Calculated properties

compound & space group & system & method & magnetic moment [μ_B/atom] & measured \\
\hline
NbFe2 & Fd-3m & - & r2SCAN meta-GGA & 1.48 & - \\
TiAl$_3$Mg$_2$S$_8$ & R$\bar{3}$m, No. 166 & - & r2SCAN meta-GGA & 0.00 & - \\
MnNiLa$_2$O$_6$ & C2/m, No. 12 & - & r2SCAN+U & 0.50 & MnNiLa2O6 (cation-ordered double perovskite, P21/c): saturation moment per atom 0.45 μB (powder, 5 K, magnetometry) \\
ZrFeAl4 & Pmma & - & r2SCAN meta-GGA & 0.00 & - \\
CoTa & P4/nmm, No. 129 & at the lattice parameters of TaRh & optB88-vdW & 0.41 & - \\
K4CuIn5Se10 & Cc & - & r2SCAN meta-GGA & 0.00 & - \\
MnRh$_2$Se$_6$ & P$\bar{1}$, No. 2 & - & DFT (PBEsol) & 0.19 & - \\
NiMgY$_3$ & P2$_1$/m, No. 11 & - & r2SCAN meta-GGA & 0.00 & - \\
Sn$_2$Ni$_4$Sr & I4/mcm, No. 140 & - & r2SCAN+rVV10 & 0.00 & - \\
CoFeSb$_2$ & P$\bar{3}$m1, No. 164 & - & r2SCAN meta-GGA & 0.00 & - \\
NiMg$_2$Cl$_6$ & C2/m, No. 12 & - & r2SCAN+U+rVV10 & 0.00 & - \\
InTi$_2$LaC & P4/mmm, No. 123 & - & WC & 0.12 & - \\
Cd$_{16}$Hg$_{16}$O$_{31}$Te & Cm, No. 8 & - & r2SCAN meta-GGA & 0.00 & - \\
CuAl2-type Fe$_2$B & - & - & r2SCAN meta-GGA & 1.54 & saturation moment per atom 1.28 μB (Al2Cu type, bulk magnetic measurements) \\
eriochalcite (H$_4$CuO$_2$Cl$_2$) & - & 7.5 GPa & r2SCAN+rVV10 & 0.11 & - \\
CrGeO$_4$ & P$\bar{4}$2$_1$m, No. 113 & at the lattice parameters of MoGeO$_4$ & vdW-DF-cx & 0.33 & - \\
Cu$_4$Mn$_3$Ge$_2$ & - & thin film exposing the (10$\bar{1}$0) face, ca. 12 Å thick, in the ordered crystal's own setting, outermost Cu sites occupied by Au & r2SCAN meta-GGA & 1.23 & - \\
Ba2Ge5Si3O18 & P-6 & - & r2SCAN meta-GGA & 0.00 & - \\
Y3GeO7 & C2221 & - & r2SCAN meta-GGA & 0.09 & - \\
Fe3AsO6 & R3 & - & r2SCAN+U & 0.00 & - \\
Np$_3$GaNa$_4$S$_8$ & R$\bar{3}$m, No. 166 & - & r2SCAN meta-GGA & 0.72 & - \\
BiZn2Mn2AlTe4 & R3m & - & r2SCAN+rVV10 & 0.00 & - \\
Ni$_5$Sc & Cmmm, No. 65 & - & HISS & 0.52 & - \\
RuVB$_2$ & Pmc2$_1$, No. 26 & - & r2SCAN meta-GGA & 0.00 & - \\
monoclinic Cu2UP2O10 & No. 12 & - & PBEsol+SOC & 0.00 & - \\
SiCO$_4$ & I$\bar{4}$, No. 82 & - & rev-vdW-DF2 & 0.00 & - \\
InY$_2$Ge$_2$ & P4/mbm, No. 127 & - & r2SCAN meta-GGA & 0.00 & - \\
LaSnTaO6 & P312 & - & r2SCAN+rVV10 & 0.00 & - \\
ordered ScTe$_{0.5}$S$_{0.5}$ & R3m, No. 160 & - & r2SCAN meta-GGA & 0.00 & - \\
SnCo$_2$Ni$_5$ & I4/mmm, No. 139 & 5 GPa & r2SCAN meta-GGA & 0.75 & - \\
CoFe$_3$ & Cmmm, No. 65 & - & r2SCAN meta-GGA & 2.46 & Fe0.75Co0.25 (alloy, Im-3m): saturation moment per atom 2.45 μB (magnetization) \\
InScSe$_3$ & Fddd, No. 70 & - & r2SCAN+rVV10 & 0.00 & - \\